According to DFT-PBE, TbPd2Ge in Pnma, No. 62 has a density of 9.89 g/cm3, an energy relative to competing phases of -26 meV/atom and a density of states at the Fermi level of 0.37 per eV per atom.
At the HSE (32% exact exchange) defect energies with charge neutrality level, 10^19.5 cm⁻³ Si in AlGaN with 80% Al, grown at 900 °C and Δμ(N) = −0.75 eV (remark: the most electrons that any dose of the donor gives) shows a log₁₀ of the upper limit on doping in cm⁻³ of 15.75.
At the DFT-PBEsol level, LaZnSn in P63/mmc shows a density of 7.06 g/cm3 and a density of states at the Fermi level of 0.84 per eV per atom.
At the DFT-PBE level, KNbF6 (potassium hexafluoroniobate) in Fm-3m, No. 225 shows a mean atomic volume of 24.6 Å³ per atom. Experiment gives KNbF6 (P-4c2) a volume of 16.85 Å³/atom (diffraction).
At the DFT-HSE06 level, PbB2O4 (lead metaborate) in R-3, No. 148 shows a calculated bandgap of 4.74 eV.
At the optB86b-vdW level, InTeCl (indium telluride chloride) in Pnnm, No. 58 shows a density of 4.83 g/cm3 and an energy relative to competing phases of -14 meV/atom.
At the a learned potential, which relaxed it where DFT didn't level, Sr2LaAs2 in R-3m, No. 166 shows a volume from machine-learning force field relaxation without DFT refinement of 37.30 Å³ per atom, a formation energy from geometry optimization with a machine learning interatomic potential alone of -1.269 eV/atom and a MLIP E_hull (MLIP-relaxed structure) of 91 meV/atom.
At the DFT-r2SCAN level, LaAu4Sb2 in R-3m, No. 166 shows a density of 11.89 g/cm3, an energy relative to competing phases of 100 meV/atom, a cohesion energy of 3.67 eV/atom and a density of states at the Fermi level of 0.28 per eV per atom.
According to DFT-r2SCAN, W2RhAl5 in P4/mmm has a wavenumber of the lowest-lying optical phonon at the Brillouin zone centre (negative if imaginary) of 87.63 cm⁻¹.
According to DFT-r2SCAN, CsRbAl2F8 in P4/mmm, No. 123 has an E_f of -3.61 eV/atom.
At the r2SCAN+rVV10 level, Sr6Bi2AsN in Fm-3m, No. 225 shows a density of 5.17 g/cm3 and a cohesion energy of 3.56 eV/atom.
According to DFT-r2SCAN, CrRe3B2 in Fmm2, No. 42 has a rigidity modulus of 172 GPa and an elastic modulus (E) of 443 GPa.
At the RPBE+D3 level, CsAu in Pm-3m (+2.4% biaxial strain in the (110) plane) (remark: doubtful) shows a conduction-band effective mass of 0.33 m_0.
According to PET-OMat-S (machine-learned potential), Ca3GeAs in Pm-3m, No. 221 has a compression modulus of 33 GPa.
At the DFT-r2SCAN level, BiMg2VO6 in Cmcm, No. 63 shows a static dielectric constant κ of 12.9.
According to DFT-r2SCAN, cubic double perovskite barium yttrium tantalate has a density of 7.02 g/cm3, an energy relative to competing phases of -85 meV/atom and a cohesion energy of 6.78 eV/atom.
At the G0W0@r2SCAN level, PdGeTeO6 in P312, No. 149 (start: r²SCAN) shows a G0W0 quasiparticle band gap (r2SCAN starting point) of 3.14 eV, a minimum direct quasiparticle gap within a single spin channel (G_0W_0, r²SCAN starting point) of 3.20 eV, a spin splitting of the conduction band edge (r2SCAN+G0W0) of 0.00 eV and a spin splitting ΔE_VBM (G₀W₀/r²SCAN) of 0.00 eV.
According to DFT-r2SCAN, AlB2-type yttrium diboride has a bulk resistivity at room temperature of 14.6 micro-ohm cm. As measured, it has a resistivity of 39 μΩ cm (298 K).
At the DFT-r2SCAN level, MgSc2O4 in R3m, No. 160 shows a density of 3.57 g/cm3, an energy relative to competing phases of 63 meV/atom and a cohesion energy of 6.56 eV/atom.
At the PET-OMat-S (machine-learned potential) level, a neutral S vacancy (next to 2 Sn and 1 Zr) in a sheet of ZrSn2S6 (27-atom cell, from the pure elements) shows an E_form of 1.40 eV.
At the DFT-r2SCAN level, P4N3Cl11 in P1 shows a lattice energy (E_latt) of 57.7 kJ mol⁻¹.
According to r2SCAN+rVV10, Rb2Mn3Se4 in Ibam has a density of 4.44 g/cm3, an energy relative to competing phases of -74 meV/atom and a cohesion energy of 3.74 eV/atom.
At the DFT-PBEsol level, collapsed tetragonal Ca122 shows a density of electronic states g(E) within roughly 0.4 eV on either side of the Fermi level of 0.652 states/eV per atom, a GH of 67.34 GPa, a polycrystalline Young's modulus (Hill) of 166.3 GPa, a max. Γ phonon freq. (computed cell) of 333.9 cm⁻¹, a ν (Hill average) of 0.235 and a longitudinal wave speed cL in a polycrystal of 5.536 km s⁻¹.
At the DFT-r2SCAN level, C14 Laves phase ScTc2 in P63/mmc shows a density of 7.95 g/cm3, an energy relative to competing phases of -109 meV/atom, a cohesion energy of 5.84 eV/atom and a density of states at the Fermi level of 1.05 per eV per atom.